DFT results

Hf2TiSi3 in No. 164; PET-MAD-S 1.6 (machine-learned potential); atomic volume: 17.9 Å³ per atom
neodymium orthoborate in No. 167; DFT (r2SCAN); atomic volume: 13.3 Å³ per atom; vs experimental value: NdBO3 (P-1): volume 12.10 Å³/atom (293 K, diffraction)
c-boron phosphide, (111)-plane biaxial strain: -4.5%; GFN1-xTB (tight binding); atomic volume: 11.1 Å³ per atom; vs experimental value: unstrained BP (F-43m): volume 11.68 Å³/atom (diffraction)
ThPCl in P4/nmm; r2SCAN+rVV10; atomic volume: 27.8 Å³ per atom
Li2BrCl in P4/mmm; PET-OMAD-S (machine-learned potential); atomic volume: 18.1 Å³ per atom
WMoPt2 in P4/mmm; DFT (r2SCAN); atomic volume: 15.2 Å³ per atom
CsHoSe2 in No. 194; DFT (PBE); atomic volume: 32.6 Å³ per atom
K3Ta(O2)4 in I-42m; DFT (r2SCAN); atomic volume: 15.0 Å³ per atom
ScRh4Ge2 in No. 136; DFT (r2SCAN); atomic volume: 15.6 Å³ per atom
ordered Sn0.5Ge0.25Si0.25 in No. 115; SevenNet-l3i5 (machine-learned potential); atomic volume: 28.0 Å³ per atom
phosphorus oxynitride in No. 31; DFT (r2SCAN); atomic volume: 9.6 Å³ per atom
ScAuGe in P63mc, -1% biaxial strain in the (0001) plane; DFT (PBEsol); atomic volume: 18.0 Å³ per atom; vs experimental value: unstrained ScAuGe (P63mc): volume 18.34 Å³/atom (diffraction)
Ba2CuO4 in No. 139; DFT (r2SCAN); atomic volume: 14.8 Å³ per atom
zinc-blende gallium phosphide, at p = 2 GPa; DFT (PBEsol); atomic volume: 19.7 Å³ per atom; vs experimental value: GaP (F-43m) at ambient pressure: volume 20.24 Å³/atom (diffraction)
SrZrN2 in No. 166; DFT (r2SCAN); atomic volume: 14.6 Å³ per atom
B1 cadmium oxide, at p = 8 GPa; DFT (r2SCAN); atomic volume: 12.6 Å³ per atom; vs experimental value: CdO (Fm-3m) at ambient pressure: volume 12.95 Å³/atom (diffraction)